DFT results

HSE06 gives Hg3F2 [Fdd2] a computed least direct gap of 1.68 eV.

r2SCAN+rVV10 gives B1 ZnS (spin-unpolarized) a computed least direct gap of 2.82 eV. In the lab, ZnS (sphalerite, F-43m) shows a band gap of 3.7 eV (0 K).

HSE06 gives Br4 Cd1 In2 [Pbam] a computed least direct gap of 2.51 eV and a computed band gap with spin-orbit coupling of 2.48 eV.

r²SCAN predicts that Na6Be8O11 [P-1] has a computed least direct gap of 4.33 eV.

HSE06 predicts that K3 O6 Pd1 Sc2 [C2/m] has a computed least direct gap of 2.60 eV.

HSE06 predicts that K2IrH7 [C2/c] has a computed least direct gap of 5.26 eV, a computed band gap with spin-orbit coupling of 5.08 eV and a computed least direct gap with spin-orbit coupling of 5.08 eV.

r2SCAN+rVV10 gives C20H36BrCuN4 [I-4m2] a computed least direct gap of 3.82 eV.

HSE06 predicts that Nd2CuO4-type La2PdO4 has a computed least direct gap of 1.45 eV, a density of 7.22 g/cm³ and an energy above competing phases of 41 meV/atom. In the lab, it shows a density of 7.177 g/cm³ (powder, X-ray).

HSE06 predicts that perovskite LaScO3 has a computed least direct gap of 5.85 eV. Experiment gives LaScO3 (Pnma) a band gap of 6.0 eV (onset of optical conductivity).

HSE06 predicts that Ag6 Ge1 O8 Se1 [I41/amd] has a computed least direct gap of 0.72 eV, a computed band gap with spin-orbit coupling of 0.72 eV and a computed least direct gap with spin-orbit coupling of 0.72 eV.

HSE06 gives F7 Rb1 Sb2 [P21/c] a computed least direct gap of 5.67 eV, a computed band gap with spin-orbit coupling of 5.62 eV and a computed least direct gap with spin-orbit coupling of 5.62 eV.

r2SCAN+rVV10 predicts that Ge1 O4 Sn2 [P2/c] has a computed least direct gap of 2.10 eV.

HSE06 predicts that Dy1 H2 I1 [R-3m] (remark: 4f levels left out) has a computed least direct gap of 2.68 eV, a computed band gap with spin-orbit coupling of 2.25 eV and a computed least direct gap with spin-orbit coupling of 2.61 eV.

HSE06 predicts that Cd1 O2 Rb2 [Pbcn] has a computed least direct gap of 2.72 eV and a computed band gap with spin-orbit coupling of 2.67 eV.

HSE06 gives I1 P21 Rb4 [Cmcm] a computed least direct gap of 1.99 eV, a computed band gap with spin-orbit coupling of 1.90 eV and a computed least direct gap with spin-orbit coupling of 1.99 eV.

HSE06 predicts that Ag2 O2 Pd1 [C2/m] has a computed least direct gap of 1.92 eV and a computed band gap with spin-orbit coupling of 1.57 eV.

HSE06 predicts that La1 O3 Pt1 [Pbcm] has a computed least direct gap of 1.05 eV.

G₀W₀@r2SCAN predicts that Cd1 Sb1 [Pbca] (at the r2SCAN+rVV10 geometry) has a computed least direct gap of 0.80 eV.

HSE06 gives K2PdBr4Cl2 [C2/m] a computed least direct gap of 1.58 eV and a computed band gap with spin-orbit coupling of 1.40 eV.

HSE06 predicts that Ir1 Mg1 Na1 O4 [Imma] has a computed least direct gap of 2.18 eV.

HSE06 predicts that Cs6AlAs3 [P21/m] has a computed least direct gap of 1.49 eV and a computed band gap with spin-orbit coupling of 1.38 eV.

r2SCAN+rVV10 predicts that Bi2 K3 S6 Tm1 [C2/m] (remark: 4f levels left out) has a computed least direct gap of 2.45 eV.

HSE06 gives delafossite AgInO2 a computed least direct gap of 2.52 eV and a computed band gap with spin-orbit coupling of 1.61 eV. In the lab, it shows a smallest direct gap of 3.0 eV (3-layer polytype, powder, diffuse reflectance) and a band gap of 1.92 eV (α, delafossite).

HSE06 predicts that CeAm2O6 [P-3m1] has a computed least direct gap of 1.80 eV.